First-principles data

DFT (r2SCAN) gives Al₅RhNi₄ (space group P4/mmm) an intensity reflection coefficient at 450 nm of 43 %, an intensity reflection coefficient at 550 nm of 36 %, an intensity reflection coefficient at 633 nm of 42 % and an intensity reflection coefficient at 650 nm of 46 %. DD-r2SCANH predicts that Al₂GaInN₄ (space group I4̄) (+1.5% biaxial strain in the (001) plane) has a theoretical energy gap of 3.66 eV. r2SCAN+U gives Ni₃PtO₈B₂ (space group C2/m) (at 600 K) a median mean free path (MFP) of heat-conducting phonons of 32 nm, a median v_g (heat carriers) of 3.3 km s⁻¹ and a median phonon lifetime (heat-carrying modes) of 8.8 ps. DFT (r2SCAN) gives CuScOS (space group P4/nmm) (at 5 GPa) a minimum optical phonon frequency ω_min at the Γ point (imaginary modes negative) of 55.54 cm-1, a one-third of the trace of the high-frequency dielectric tensor of 7.727, an isotropically averaged refractive index n(λ → ∞) of 2.780 and a linear birefringence (e-ray index minus o-ray index) of -0.146. r2SCAN+rVV10 gives TcSrBr₆ (space group C2/m) an in-plane electron mass of 5.4 mₑ, an electron density-of-states effective mass of 6.5 mₑ, a N_C (300 K) of 4.2e+20 per cm³, an energy of the next same-spin conduction band above the lowest conduction band of 0.01 eV, an effective hole mass of 2.6 mₑ and an effective hole mass in the layer plane of 2.8 mₑ. DFT (r2SCAN) predicts that Al₂Au₄Gd₃ (space group C2/m) has a Bader volume averaged over Gd sites of 17.7 Å³, a Bader volume averaged over Au sites of 30.1 Å³ and a Bader volume averaged over Al sites of 10.5 Å³. DFT (r2SCAN) predicts that TaNbCN (space group C2) has an E_f of -0.96 eV per atom. DFT (r2SCAN) gives Ag₂SeCl (space group P2₁/c) an energy spacing of the two uppermost valence bands of 0.64 eV. rVV10 predicts that COTe (space group R3m) (-1% uniaxial strain along [11-20]) (remark: doubtful) has an average electron effective mass of 0.94 mₑ. DFT (r2SCAN) gives GaZn₂PdBa (space group P4/mmm) a net magnetization of 0.035 T and a degree of spin polarisation at the Fermi energy of -16 %. a learned potential, quasi-harmonic to first order, on a structure that the potential relaxed and DFT didn't gives InAl(BO3)2 (space group R-3) an axial thermal expansivity (1/c)(dc/dT) at 300 K from an ML potential of 8.8 ppm/K. r2SCAN+U predicts that Ca3Cu3(AsO4)4 (space group P21/c) has a Bader volume averaged over Ca sites of 12.3 Å³, a Bader volume averaged over Cu sites of 10.3 Å³, a Bader volume averaged over As sites of 7.7 Å³ and a Bader volume averaged over O sites of 15.3 Å³. DFT (r2SCAN) predicts that InIr₄B₄ (space group P4₂/n) has a shear modulus μ of 64.3 GPa, a Young's modulus E of 177 GPa, a Poisson's ratio of 0.37, a density of 13.2 g cm⁻³, a bulk modulus of 228 GPa and a universal anisotropy factor A_U of 0.86. r2SCAN+SOC gives TaCu₃Te₃S (space group R3m) a magnitude of the valence-band spin splitting of 10 meV, a valence-band linear Rashba/Dresselhaus spin-splitting coefficient of 0.30 eV Å, a conduction-band spin splitting of 44 meV and a spin-splitting parameter α of the conduction band of 0.51 eV Å. DFT (r2SCAN) predicts that Ca2Pt4GeAs3 (space group P-4m2) has a platinum 5d occupation number per atom of 9.0, an occupied Pt 5d band centre relative to E_F of -3.80 eV, a germanium 4s occupation number per atom of 1.6, an occupied Ge 4s band centre relative to E_F of -8.82 eV, a germanium 4p occupation number per atom of 2.9 and an occupied Ge 4p band centre relative to E_F of -3.88 eV. r2SCAN+rVV10 gives SnKAsS₅ (space group Pbam) an electric field gradient (EFG) V_zz at potassium nuclei of -1.92 ×10²¹ V/m², an EFG asymmetry (K) of 0.28, an abs(C_Q) for K of 2.79 MHz, a highest zero-field quadrupole resonance frequency of the K nuclei of 1.42 MHz, an electric field gradient (EFG) V_zz at tin nuclei of 2.09 ×10²¹ V/m² and an EFG asymmetry (Sn) of 0.30. HSEsol predicts that IrRu₃Hf₂Y₂ (space group I4mm) has an average volume per atom of 17.7 A^3/atom. GW (G₀W₀@HSE06) predicts that La2SnBr2 (space group P-3m1) has a theoretical energy gap of 0.50 eV. r2SCAN+rVV10 gives Nb₄H₃S₈ (space group P6̄m2) a ΔE to next VB (same spin) of 0.12 eV. r2SCAN+rVV10 shifted to the HSE06 gap gives SbF₃ (space group Ama2) a refractive index along the a axis at 589 nm of 1.77, a RI at 589 nm (along b) of 1.70 and a refractive index n_c at 589 nm of 1.72. When it is measured, the refractive index is 1.629 (powder, at 589 nm, greatest principal value, grain immersion in white light) and the refractive index is 1.615 (powder, at 589 nm, middle principal value, grain immersion in white light). r2SCAN+rVV10 gives ordered Hf₀.₅Ti₀.₅S₂ (space group C2/m) (at 300 K) a median mean free path (MFP) of heat-conducting phonons of 44 nm, a median v_g (heat carriers) of 2.8 km s⁻¹ and a median phonon lifetime (heat-carrying modes) of 14 ps. r2SCAN+U shifted to the HSE06 gap gives Ti₂CeNaO₆ (space group R32) a n_∞ of 2.26, an ε_inf of 5.10, a real refractive index (589 nm) of 2.45, an optical anisotropy Δn in the long-wavelength limit of 0.019, an optical birefringence at 589 nm of 0.004 and a photon energy at which the direct absorption coefficient reaches 1 μm⁻¹ of 2.13 eV. DFT (r2SCAN) gives CaYSe2F (space group P4/nmm) a minimum calcium–fluorine bond distance d_min of 2.37 Å and a minimum yttrium–selenium bond distance d_min of 2.60 Å. hybrid DFT (HSE06) predicts that Ga₃In₂P₃O₃ (space group Pmm2) has an average electron effective mass of 0.21 mₑ.